Simulation summary

[HSE06] Pb3Ge5Se2Te6 [Cm, No. 8], [100] axis strained uniaxially by +1%: calculated minimum direct band gap = 0.821 eV
[HSE06] Sr2SeTe [R-3m], on the lattice of Ca2SeTe: calculated minimum direct band gap = 2.885 eV
[HSE06] YAgS2O8 [C2/m, No. 12], in the AgInS2O8 lattice: calculated minimum direct band gap = 5.696 eV, median optical excitation energy = 13.63 eV
[vdW-DF-cx] SrMg2As2 [P-3m1]: calculated minimum direct band gap = 1.666 eV
[CAM-B3LYP] C8H7NO2 [P21, No. 4], at p = 1 GPa: calculated minimum direct band gap = 6.435 eV
[evGW0@r²SCAN] GaAl3BP5 [R3m], -1% biaxial strain in the (10-10) plane: calculated minimum direct band gap = 2.011 eV
[optB88-vdW] Pb4GeSe5 [I4, No. 79]: calculated minimum direct band gap = 0.675 eV; vs expt.: Pb4GeSe5 (alloy, Fm-3m): band gap = 0.35 eV (300 K)
[HSE06] AgBS2, (001) film, about 9 Å thick (on the ordered crystal's own axes), with Te for the outermost S: calculated minimum direct band gap = 2.372 eV
[LDA] CdI2-type hafnium diselenide, [1-100]–[11-20] shear strain: +1.8%: calculated minimum direct band gap = 1.194 eV; vs expt.: unstrained HfSe2 (1T, P-3m1): smallest direct gap = 2.02 eV (reflectivity)
[r²SCANh] C10H22Cl4Se2Sn [C2/c, No. 15], at p = 2 GPa: calculated minimum direct band gap = 3.985 eV
[HLE17] Zn3Mg2S3Te2 [R3m, No. 160], uniaxial strain ∥ [1-100]: +2%, transverse dimensions constant: calculated minimum direct band gap = 1.361 eV
[PBEsol+D3(BJ)] AlInCu2S2Se2 [P1, No. 1], at p = 6 GPa: calculated minimum direct band gap = 0.798 eV
[GW (G0W0 from r²SCAN)] SnZn2Ag4SiO8 [P1, No. 1], -2.4% (100) biaxial strain, out-of-plane dimension fixed: calculated minimum direct band gap = 1.485 eV
[r²SCAN] PdSrCl6 [R-3, No. 148]: calculated minimum direct band gap = 1.540 eV
[HSE06] Sc3LuC3 [Cc, No. 9]: calculated minimum direct band gap = 1.032 eV, hole effective mass m_h* harmonically averaged over directions = 0.200 mₑ
[sX-LDA] GaInPSb [Pmm2, No. 25], (100) face, film 18.9 angstroms in thickness: calculated minimum direct band gap = 0.620 eV